First-principles data

Compound & Symmetry & Case & Method & Remark & Result & experimental value \\
\hline
LaAg$_{4}$Ga$_{2}$ & Cmmm & - & r2SCAN & - & ε$_{2}$ at 3 eV excluding the intraband (Drude) term 6.5; ε$_{2}$ at 5 eV excluding the intraband (Drude) term 7.3 & - \\
Ta$_{3}$Nb$_{2}$In & C2/m & - & r2SCAN & - & ε$_{2}$ at 3 eV excluding the intraband (Drude) term 17; ε$_{2}$ at 5 eV excluding the intraband (Drude) term 14 & - \\
CuAl2-type Fe$_{2}$B & - & neutral iron vacancy defect (VFe), μ_Fe at the Fe-rich limit & r2SCAN & - & defect formation energy (no ionic relaxation) 2.40 eV; ΔM$_{net}$ -2.3 μB & - \\
ZrO$_{2}$ & P4/n & - & r2SCAN & - & average electron effective mass 1.40 m0 & - \\
DyNiAl$_{4}$ & Cmcm & - & r2SCAN & - & bare conduction-electron plasma energy E$_{p}$ 4.36 eV; smallest eigenvalue of the unscreened plasma frequency tensor 2.94 eV; position of the lowest plasmon resonance 15.83 eV; opaque-surface solar absorptance α$_{sol}$ 39 %; T$_{vis}$ of a 10 nm film 18 %; hyperbolic bandwidth 0.00 eV & - \\
NiPd3As8 & R-3 & - & r2SCAN & - & electric field gradient V$_{zz}$ at Ni -2.33 ×10²¹ V/m²; (V$_{xx}$ − V$_{yy}$)/V$_{zz}$ at the Ni site 0.00; absolute value of eQV_zz/h at the nickel nucleus 9.11 MHz; highest NQR transition frequency for Ni 4.55 MHz & - \\
(001)-oriented LaCuNb$_{2}$O$_{7}$Br surface & P4/mmm & outermost layer half a plane of CuBr, subsurface O, from the bulk band edges & HSE06 & - & surface ionization energy 7.78 eV & - \\
tetragonal NaBH$_{4}$ & P4$_{2}$/nmc & native hydrogen interstitial (H$_{\mathrm{i}}$) & HSE06 & - & ε(+/−) − E$_{v}$ 4.25 eV; E$_{c}$ − ε(+/−) 3.37 eV & - \\
Cu$_{3}$AlO$_{6}$ & Pmma & - & r2SCAN & - & cell volume per atom 9.7 A^3/atom & - \\
CaZr(SO$_{4}$)$_{3}$ & R3c & calcium vacancy defect (VCa) & r²SCAN with HSE06 band edges & - & ZPL energy for electron capture by the -1 charge state 3.09 eV; d$_{FC}$ (electron capture, initial charge state -1) 1.67 eV; average phonon energy for electron capture in charge state -1 96 meV; lower limit of the Huang-Rhys parameter for electron capture at q = -1 17.4; classical barrier height E$_{b}$ for radiationless electron capture at defect charge -1 0.30 eV; vertical emission energy for radiative electron capture by the -1 state 1.42 eV & - \\
GdAt$_{3}$ & R-3 & - & r²SCAN+rVV10 & - & E(VB) − E(VB−1) in the spin channel of the valence-band maximum 0.00 eV & - \\
(001)-oriented SiTe$_{3}$ surface & Pnma & outermost layer 2 Te (out of SiTe$_{3}$), subsurface SiTe (out of SiTe$_{3}$) and SiTe$_{3}$ & r²SCAN+rVV10 & - & surface formation energy 0.39 J/m2 & - \\
MnZr2Se4 & C2/m & - & r2SCAN & - & electric field gradient V$_{zz}$ at Mn -3.36 ×10²¹ V/m²; (V$_{xx}$ − V$_{yy}$)/V$_{zz}$ at the Mn site 0.41; absolute value of eQV_zz/h at the manganese nucleus 26.8 MHz; highest NQR transition frequency for Mn 7.81 MHz; electric field gradient V$_{zz}$ at Zr -4.42 ×10²¹ V/m²; (V$_{xx}$ − V$_{yy}$)/V$_{zz}$ at the Zr site 0.05 & - \\
Mg$_{2}$Ga$_{2}$Se$_{5}$ & P-3m1 & electron carriers & r²SCAN + spin-orbit coupling & The undoped crystal's own electrons and holes change the coefficient by 10 μV/K or more up to 10¹⁸ per cm³ at 900 K, and the second set's often at heavier doping and lower temperature too. Those values hang on the gap, and on giving electrons and holes the same relaxation time. r2SCAN usually makes a gap too narrow. HSE06 gives these bands a gap of 1.24 eV & maximum power factor per unit relaxation time (PF/τ) for Seebeck magnitudes ≥ 100 μV/K at 900 K 8.3 ×10¹⁰ W/(m K² s) & - \\
Ta$_{4}$BTe$_{8}$ & Pbam & - & r²SCAN+rVV10 & - & electric field gradient V$_{zz}$ at B -0.30 ×10²¹ V/m²; (V$_{xx}$ − V$_{yy}$)/V$_{zz}$ at the B site 0.14; absolute value of eQV_zz/h at the boron nucleus 0.298 MHz; highest NQR transition frequency for B 0.149 MHz & - \\
Cr$_{3}$Ni & Pm-3n & +1% biaxial strain parallel to (001) & LDA & - & DOS near E$_{F}$ (about ±0.2 eV) 1.407 states/eV per atom; strain energy 4.190 meV/atom; average in-plane stress (tensile positive) 5.957 GPa & - \\
I41/amd Sn(100) on F-43m CdTe(110) & - & - & r²SCAN+rVV10 with HSE06 band edges & this method failed a lab check: a barrier's change between two metals on one substrate & φ$_{Bn}$ 0.39 eV; φ$_{Bp}$ 0.90 eV & the interface of Sn with CdTe: conduction band offset = 0.26 eV (in size, (111) face, alpha-Sn on CdTe(111), photoemission), valence band offset = 1 eV (in size, alpha-Sn) \\
BaZn$_{2}$Al$_{6}$ & P4/mmm & - & r2SCAN & - & density of electronic states at ε$_{F}$ 0.33 per eV per atom & - \\
SrAu$_{5}$Ge$_{2}$ & Immm & - & r2SCAN & - & absolute value of eQV_zz/h at the germanium nucleus 40.1 MHz; highest NQR transition frequency for Ge 6.53 MHz & - \\
Y$_{2}$AgGe & Amm2 & - & PBEsol & - & DOS near E$_{F}$ (about ±0.2 eV) 0.753 states/eV per atom; average band velocity magnitude at E$_{F}$ 2.667 10⁵ m/s; Voigt–Reuss–Hill shear modulus 40.98 GPa; modulus of elasticity (Hill average) 104.6 GPa; Poisson's ratio (Voigt–Reuss–Hill average) 0.276; aggregate compressional wave velocity V$_{P}$ 4.556 km s⁻¹ & - \\
ordered Hf$_{0.75}$Ti$_{0.25}$O$_{2}$ & P-1 & niobium-for-hafnium substitution (NbHf), Wyck. 2i, x/a = 0.22, y/b = 0.79, z/c = 0.77 & r²SCAN with HSE06 band edges & - & E$_{c}$ − ε(+/0) 0.88 eV & - \\
Ni$_{2}$Pt$_{7}$ & P-31m & - & r2SCAN & - & electric field gradient V$_{zz}$ at Ni -1.09 ×10²¹ V/m²; (V$_{xx}$ − V$_{yy}$)/V$_{zz}$ at the Ni site 0.00; absolute value of eQV_zz/h at the nickel nucleus 4.28 MHz; highest NQR transition frequency for Ni 2.14 MHz & - \\
CsZnI$_{3}$ & Cmc2$_{1}$ & - & r²SCAN + spin-orbit coupling & - & valence-band spin splitting Δ$_{v}$ 0.00 meV; spin splitting of the conduction band 0.00 meV; SOC-induced spin-splitting parameter α (conduction band) 0.08 eV Å & - \\
Ga2GeO5 & Pnnm & - & r²SCAN + spin-orbit coupling & - & r2SCAN band gap with spin-orbit coupling 3.29 eV & - \\
LiCa$_{2}$Br$_{5}$ & Cmcm & - & r²SCAN+rVV10 & - & energy above the hull (EAH) 64 meV/atom; cohesive energy E$_{c}$ 3.78 eV atom⁻¹; density 3.09 g/cc & - \\
Ca$_{2}$LaYTe$_{4}$ & P2/m & - & r²SCAN+rVV10 & - & shear modulus of elasticity 29.1 GPa; modulus of elasticity 73.6 GPa; Poisson's ratio σ 0.26; density 5.41 g/cc; bulk modulus B 51.7 GPa; universal elastic anisotropy (A$_{U}$) 1.9 & - \\
(NH$_{4}$)$_{2}$Ge$_{7}$O$_{15}$ & C2/c & - & r2SCAN & - & cell volume per atom 11.0 A^3/atom & - \\
Ca$_{2}$HfO$_{4}$ & Pbam & native calcium interstitial (Ca$_{\mathrm{i}}$) & r²SCAN with HSE06 band edges & further charges may be stable & ε(2+/+) − E$_{v}$ 4.47 eV; E$_{c}$ − ε(2+/+) 1.00 eV & - \\
Ba$_{4}$BiSbO & I4mm & - & HSE06 + spin-orbit coupling & - & a-axis Seebeck coefficient α$_{a}$ (undoped, T = 600 K) 24 μV/K; a-axis Seebeck coefficient α$_{a}$ (undoped, T = 900 K) 4 μV/K; intrinsic S$_{cc}$(600 K) -441 μV/K; intrinsic S$_{cc}$(900 K) -368 μV/K & - \\
NiAu$_{2}$AgIn$_{2}$ & R3m & - & PET-OMat-S (machine-learned potential) & - & min. optical phonon freq. at Γ (imag. as negative) 40.41 cm-1 & - \\
C$_{18}$H$_{32}$MnN$_{2}$O$_{8}$P$_{2}$ & P-1 & - & r²SCAN+rVV10 & - & effective mass m$_{n}$* for electrons 2° away from [10−1] 2.8 m0; effective mass m$_{n}$* for electrons 23° away from [101] 40 m0 & - \\
CuCoO$_{2}$ & C2/m & - & r²SCAN+U & - & cell volume per atom 9.9 A^3/atom & CuCoO2 (R-3m): volume = 10.05 Å³/atom (diffraction) \\